DFT results

MS-B86bl gives Sr₂CaMgCu₄Sb₄ in C2/m (+1% biaxial strain in the (001) plane) a mean density of states in a window of roughly ±0.4 eV centred on EF of 0.118 states/eV per atom.

r2SCAN meta-GGA predicts that Ga2GeO4 in Ama2 has a maximum longitudinal piezoelectric coefficient e33* of 0.75 C m⁻², a maximum d33 over all directions of 19.5 pC/N, a maximum shear piezoelectric coefficient d of 40.4 pC/N, a magnitude of the piezoelectric charge constant under hydrostatic pressure of 12.3 pC/N, a maximum longitudinal piezoelectric voltage coefficient of 251 mV m/N and a square of the maximum thickness-mode electromechanical coupling factor of 11.1 %.

r2SCAN+rVV10 with HSE06 band edges predicts that the copper germanium telluride (121) (Imm2)/yttrium scandate (110) (Pnma) interface (remark: this method failed a lab check: a barrier's change between two metals on one substrate) has an electron injection barrier of 3.37 eV and a hole injection barrier of 2.93 eV.

r2SCAN meta-GGA gives americium silver zinc phosphide (AmAgZnP₂) in P3m1 a theoretical energy band gap of 0.00 eV.

r2SCAN meta-GGA predicts that La₄Rh₃ intermetallic in I-43d has a G of 17.5 GPa and an E of 48 GPa.

r2SCAN meta-GGA gives PrNiGa intermetallic in Pnma an atomic volume of 19.2 Å3/atom.

HSE06 with spin–orbit coupling predicts that bismuth scandium oxide (BiScO₄) in Cmmm has a Seebeck tensor component Saa at 900 K without doping of -840 μV/K, an intrinsic Seebeck coefficient along the b axis at 900 K of -690 μV/K and a Seebeck tensor component Scc at 900 K without doping of -822 μV/K.

HSE06 hybrid DFT gives CsMnRuCl6 in P312 a maximum absolute site-projected moment within Mn spheres of 4.48 Bohr magnetons and a maximum absolute site-projected moment within Ru spheres of 0.75 Bohr magnetons.

DFT (PBEsol) predicts that a (0001) slab of zirconium aluminum nitride (Zr₅Al₃N) in P6₃/mcm has a surface energy γ of 1.99 J/m^2.

r2SCAN meta-GGA predicts that Sc₄PdGa₃ intermetallic in P4/mmm has a 3d-projected electron count per Sc site in the occupied bands of 1.9, a scandium 3d band centre (filled states only, Fermi level at zero) of -2.10 eV, a 4d-projected electron count per Pd site in the occupied bands of 9.3, a palladium 4d band centre (filled states only, Fermi level at zero) of -3.72 eV, a 4s-projected electron count per Ga site in the occupied bands of 1.2 and a gallium 4s band centre (filled states only, Fermi level at zero) of -6.75 eV.

r2SCAN meta-GGA predicts that protactinium neptunium oxide (PaNpO₄) in P4/mmm has a convex hull distance ΔE_hull of 0.0 meV/atom, a cohesion energy of 7.54 eV atom⁻¹ and a density ρ of 10.85 g/cc.

DFT (PBEsol) gives MgCd2ZnSe4 in R3m an elastic-constant Debye temperature TD of 208.6 K.

r2SCAN meta-GGA gives cesium barium plutonium oxide (CsBa₂PuO₆) in P2₁/c a convex hull distance ΔE_hull of 0.0 meV/atom, a cohesion energy of 5.22 eV atom⁻¹, a density ρ of 6.33 g/cc and a formation energy with SOC of -2.785 eV atom⁻¹.

HSE12 gives LiAgZnIn intermetallic in F-43m a bulk modulus B of 59 GPa.

r2SCAN meta-GGA predicts that the (100) surface of Ta2NbW3Mo6 in Immm (ending in Ta2NbW3Mo6 over Ta2NbW3Mo6) has a shift of the outer Mo atoms toward the vacuum, relative to the slab midplane of -0.04 Å, a shift of the outer W atoms toward the vacuum, relative to the slab midplane of -0.15 Å, a shift of the outer Ta atoms toward the vacuum, relative to the slab midplane of -0.03 Å and a shift of the outer Nb atoms toward the vacuum, relative to the slab midplane of 0.00 Å.

DFT-LDA gives barium zinc fluoride (BaZnF₄) in Cmc2₁ a total (electronic + ionic) dielectric constant of 12.1.

SevenNet-0+D3(BJ) (machine-learned potential) predicts that C₈H₈N₁₈O₈ in P-1 (-1% biaxial strain in the (001) plane) (remark: doubtful: it relaxed to a cell whose proportions differ from the given one's by over 8%) has an atomic volume of 11.0 Å3/atom. In the lab, unstrained C8H8N18O8 (P-1) shows a volume of 10.31 Å³/atom (85 K, diffraction).

r2SCAN shifted to the HSE06 gap with spin–orbit coupling predicts that BiMg₂O₂(PO₄) in Cmcm has a refractive index at 589 nm for light polarized along a of 1.89, a refractive index nb at 589 nm of 1.83 and a c-axis refractive index at 589 nm of 1.93.

r2SCAN+rVV10 gives RbSnGeTe₃ in Cmcm an atomic volume of 35.7 Å3/atom.

r2SCAN+U and HSE06 predicts that strontium nickel tin oxide (SrNi₂Sn₂O₇) in I4/mmm has a maximum polar-mode LO frequency ωLO of 854 cm-1.

r2SCAN with spin–orbit coupling predicts that electrons in magnesium gold oxide (MgAu₂O₄) in I4₁/a has a thermopower S with 1e+18 carriers/cm³ at room temperature of -682 μV/K, a thermopower S with 1e+19 carriers/cm³ at room temperature of -484 μV/K, a thermopower S with 1e+20 carriers/cm³ at room temperature of -290 μV/K and a thermopower S with 1e+21 carriers/cm³ at room temperature of -124 μV/K.

r2SCAN meta-GGA gives CaCu4In in F-43m (at 6 GPa) a cell length a of 7.067 Å, a density ρ of 7.699 g/cc, a mean NN distance of 2.633 Å, a shortest In nearest-neighbour distance of 2.928 Å, a longest In bond length in the first coordination shell of 3.060 Å and a (V − V0)/V0 of -5.304 %.

r2SCAN+rVV10 with HSE06 band edges predicts that the lanthanum lutetium oxide (001) (Pnma)/silicon carbide (110) (F-43m) heterojunction has a valence band offset (LaLuO₃ relative to SiC) of -1.88 eV and a conduction band offset (LaLuO₃ relative to SiC) of 2.45 eV.

r2SCAN meta-GGA gives Y₃TiFe₈ intermetallic in R3m a resistivity × MFP, worst axis of 26.5 ×10⁻¹⁶ Ω m² and a charge-current spin polarization Pj of 66 %.